DFT results

YScInN3 [P3m1], +1.5% biaxial strain in the (0001) plane | DFT-HSE06 | calculated band gap: 2.30 eV
Bi7Cr3Cs3Sb2 [P1, No. 1] | DFT-r2SCAN | calculated band gap: 0.00 eV
Ga2SeS [P-3m1] | r2SCAN+rVV10 | calculated band gap: 1.71 eV
Sn2Cs2S5 [C2/c, No. 15] | DFT-HSE06 | calculated band gap: 2.35 eV
FrSbO3 [P-31c] | HSE06+D3 | calculated band gap: 4.34 eV
BeTe [F-43m], -1% uniaxial strain along [111] | GW (G0W0 from PBEsol) | calculated band gap: 2.60 eV [measured: unstrained BeTe (zinc blende, F-43m): band gap = 2.8 eV (300 K, indirect, optical reflection)]
SrLi2Na2P2 [R-3m, No. 166] | DFT-HSE06 | calculated band gap: 1.79 eV
PbK2GeO4 [C2, No. 5] | DFT-PBEsol | calculated band gap: 2.81 eV
delafossite LuAgO2 [R-3m] | DD-RSH-CAM with spin-orbit coupling | calculated band gap: 4.36 eV
Sn2BiNbO6 [Pmm2] | HSE06@PBE | calculated band gap: 2.64 eV
Ca4InAuN2 [Amm2] | DFT-HSE06 | calculated band gap: 0.00 eV
CsBr [Fm-3m, No. 225], constrained to the CsCl lattice | DFT (LDA) | calculated band gap: 4.70 eV [measured: unstrained CsBr (CsCl type, Pm-3m): band gap = 7.3 eV (mostly low-temperature values)]
zinc-blende CdS [F-43m, No. 216] | r2SCANh | calculated band gap: 2.13 eV [measured: band gap = 2.5 eV (cubic, 298 K)]
body-centered cubic Ba, at 3 GPa | DFT-PBEsol | calculated band gap: 0.00 eV [measured: Ba (bcc, Im-3m) at ambient pressure: band gap = 0 eV (a metal, no gap)]
BiSbS3 [R3m, No. 160] | r2SCAN0 | calculated band gap: 1.54 eV
GaPH2I2 [C2221, No. 20] | DFT-HSE06 | calculated band gap: 3.66 eV
BaLa2Be2HfO8 [P-3] | DFT-HSE06 | calculated band gap: 5.80 eV
Mg3STe2 [I-4m2, No. 119] | HSE06@PBE | calculated band gap: 2.91 eV
Cd2MgS3 [I-4m2, No. 119], constrained to the MgZn2S3 lattice | HSE06@PBE | calculated band gap: 3.20 eV
wurtzite AlN [P63mc] | DFT (LDA) | calculated band gap: 4.14 eV [measured: band gap = 6.28 eV]
NbScN2 [P63/mmc, No. 194] | DFT-HSE06 | calculated band gap: 0.42 eV
Hg6Si2O7 [C2/m], +1.6% uniaxial strain along [100] | HSE06@PBE | calculated band gap: 1.94 eV
TlSr2N [Cmcm, No. 63] | r2SCAN+rVV10 | calculated band gap: 0.00 eV
Na6Si2O7 [P1, No. 1] | DFT-HSE06 | calculated band gap: 4.81 eV
PtZrGe [F-43m, No. 216] | GW (G0W0 from PBE) | calculated band gap: 1.52 eV
CuAu-ordered AlGaN2 | GW (G0W0 from PBEsol) | calculated band gap: 4.10 eV
AlRhCa2 [R3m, No. 160] | DFT-r2SCAN | calculated band gap: 0.00 eV
OsMg2H6 [Fm-3m, No. 225] | DFT-PBE | calculated band gap: 3.31 eV
Tl2AgAuCl4 [P42/mcm] | DFT-HSE06 | calculated band gap: 2.68 eV
rock-salt RbH [Fm-3m] | DFT (LDA) | calculated band gap: 2.49 eV [measured: band gap = 4.91 eV (powder, optical transmission)]
SrKSb [Pnma, No. 62] | r2SCAN+rVV10 | calculated band gap: 1.94 eV
AlIn3N4 [P3m1, No. 156] | GW (G0W0 from PBE) | calculated band gap: 0.72 eV